| crystal | symmetry | system | functional | remark | low-frequency dielectric constant | measured |
|---|---|---|---|---|---|---|
| monoclinic RbC3O3 | C2/m | - | r2SCAN | - | 8.1 | - |
| tetragonal indium aluminum antimonide (InAl4Sb5) | I-4m2 | - | PBEsol | doubtful | 14.3 | - |
| tetragonal gold indium sulfide (AuInS2) | P4_2/m | - | PBEsol | doubtful: it relaxed to a cell whose proportions differ from the given one's by over 8% | 6.8 | - |
| monoclinic cesium iodide (CsI2) | C2/m | - | r2SCAN | - | 11.2 | - |
| orthorhombic cesium lithium vanadium sulfide (Cs2LiVS4) | Fddd | - | r²SCAN and r²SCAN+rVV10 | - | 6.3 | - |
| tetragonal Rb2TeO2F4 | I4/m | - | r²SCAN+D3(BJ) | - | 4.8 | - |
| tetragonal lutetium tantalum oxide (LuTaO4) | I4_1/a | at the lattice parameters of LuVO4 | r2SCAN | - | 28.2 | unstrained LuTaO4 (M'-type fergusonite, P2/a, P2/c): static permittivity 16.2 (ceramic, 300 K, infrared reflectivity fit) |
| triclinic strontium vanadium oxide (Sr3V2O6) | P-1 | - | r²SCAN+U and PBEsol+U | - | 17.0 | - |
| β-NaFeO2-type MgSiN2 | - | (100) plane strained biaxially by +2.25%, remaining dimensions unchanged | r2SCAN | - | 9.0 | unstrained MgSiN2 (Pna21): static permittivity 9.5 (powder) |
| monoclinic TaNaCs2TeSe3 | Cm | - | r2SCAN | - | 7.6 | - |
| KLiSO4 | P63 | - | r2SCAN | - | 5.2 | - |
| monoclinic zirconium tin fluoride (ZrSnF6) | P2/c | - | r²SCAN and r²SCAN+rVV10 | - | 17.2 | - |
| orthorhombic CuLaSrTe2Se | Cmcm | - | r²SCAN and r²SCAN+rVV10 | - | 15.2 | - |
| rhombohedral sodium lithium iodide (Na4LiI5) | R-3m | - | r2SCAN | - | 9.9 | - |
| tetragonal Sr5B4TeO14 | P4/mnc | - | r2SCAN | - | 14.2 | - |
| tetragonal AlZnBO4 | I-4 | under 8 GPa pressure | r2SCAN | - | 6.5 | - |
| Sr2Al(CO3)F5 | P21/c | - | r2SCAN | - | 6.9 | - |
| TlSe-type InTlSe2 | - | - | r²SCAN and r²SCAN+rVV10 | - | 29.1 | - |
| orthorhombic rubidium tantalum sulfide (Rb3TaS4) | Pnma | - | r²SCAN and r²SCAN+rVV10 | - | 7.1 | - |
| cubic cesium sodium gallium hydride (Cs2NaGaH6) | Fm-3m | - | PBEsol | - | 10.8 | - |
| AgZn2GaO4 | I-42m | - | r2SCAN | - | 9.9 | - |
| tetragonal Zr3GeO8 | I-42m | - | r2SCAN | - | 23.0 | - |
| tetragonal NaBTiO4 | I-4 | - | PBEsol | - | 8.1 | - |
| tetragonal magnesium zinc beryllium oxide (MgZn2BeO4) | I-42m | - | r2SCAN | - | 7.7 | - |
| tetragonal Cu2Sr2TeSF2 | P4mm | - | r2SCAN | - | 12.6 | - |
| cubic Cs3SbO3 | P2_13 | - | r²SCAN and r²SCAN+rVV10 | - | 7.8 | - |
| tetragonal cesium rubidium potassium sulfide (CsRb2KS2) | P-4m2 | - | BLYP | - | 7.4 | - |
| triclinic lutetium yttrium oxide (Lu3Y13O24) | P1 | - | r2SCAN | - | 12.8 | - |
| ZnScAlS4 | Imma | - | r2SCAN | - | 13.2 | - |
| MgBr2 | P-3m1 | - | r²SCAN and r²SCAN+rVV10 | - | 5.9 | - |
| tetragonal manganese indium tantalum oxide (MnInTaO6) | P4_2nm | - | r²SCAN+U and HSE06 | - | 21.3 | - |
| Ba3CaTe4 | Cmmm | +1% biaxial strain in the (001) plane | PBEsol | - | 14.2 | - |